Computed values

r2SCAN with HSE06 band edges gives Sc on Zr's site in monoclinic ZrO2 in P21/c a number of unpaired electrons (q = +2) of 1, a number of unpaired electrons (q = +1) of 0.00, a number of unpaired electrons (q = 0) of 1 and a number of unpaired electrons (q = -1) of 0.00.
DFT-HSE06 predicts that MgAl2S4 in Cmcm has a calculated band gap Eg of 4.1 eV. When MgAl2S4 (Pnma) is measured, the band gap is 4.33 eV (single crystal, 13 K, optical absorption).
DFT-r2SCAN gives FrAuTl2 in Cmcm a Re(ε) at 633 nm of 3.5 and an imaginary part of the relative permittivity at 633 nm of 12.
DFT-r2SCAN gives U₂RhC₂ in I4/mmm, No. 139 (remark: metallic, and in good metals electrons carry most of the heat) a bulk modulus divided by modulus of rigidity of 2.98, a longitudinal wave speed cL of 4.26 km/s, a shear wave velocity of 2.05 km/s, a mean acoustic wave velocity of 2.30 km/s, a Debye temperature (ΘD) of 277 K and a minimum phonon thermal conductivity of 0.76 W m⁻¹ K⁻¹.